Simulation summary

Experimentally, BAs (zincblende, F-43m) at ambient pressure has a band gap of 1.82 eV. At the PBE0@PBE level, cubic BAs (No. 216) (at a pressure of 12 GPa) shows a computed band gap of 2.4 eV. At the HSE06 level, Na2PtH4 (I4/mmm) shows a computed band gap of 3.2 eV. In the lab, ZnSe (zincblende, F-43m) at ambient pressure shows a band gap of 2.67 eV. At the LDA level, zinc-blende ZnSe (F-43m) (at 4 GPa) shows a computed band gap of 1.5 eV. At the r2SCAN+U level, NiAl2GeO6 (R3) shows a computed band gap of 4.4 eV. At the DD-r2SCANH with spin-orbit coupling level, CsScSiO4 (No. 216) shows a computed band gap of 8.0 eV. According to MS2, MgZnTe2 (P-4m2) has a computed band gap of 2.0 eV. In the lab, LiI (Fm-3m) shows a band gap of 6.1 eV (NaCl structure). At the PBE0@PBE level, NaCl-type LiI shows a computed band gap of 6.0 eV. According to PBE, LaFe2Ga2 (No. 139) has a computed band gap of 0.0 eV. At the r2SCAN level, Ba2CuTcO6 (No. 139) shows a computed band gap of 0.0 eV. According to r2SCAN, Fe5SnS8 (No. 166) has a computed band gap of 0.0 eV. At the G0W0 with spin-orbit coupling level, KGeSiH (No. 186) shows a computed band gap of 2.4 eV. In the lab, unstrained ZnS (F-43m) shows a band gap of 3.7 eV (295 K, optical transmission). According to GW (G₀W₀@PBE), zinc-blende ZnS (F-43m) (-3% biaxial strain in the (001) plane, other dimensions held) has a computed band gap of 3.6 eV. At the PBE level, Ti2InN3 (No. 164) shows a computed band gap of 0.0 eV. At the HSE06 level, defect chalcopyrite ZnAl2Te4 shows a computed band gap of 2.4 eV. According to r2SCAN+U, CoF3 (No. 14) has a computed band gap of 2.5 eV. According to r2SCAN+rVV10, Bi2ICl (No. 12) has a computed band gap of 1.0 eV.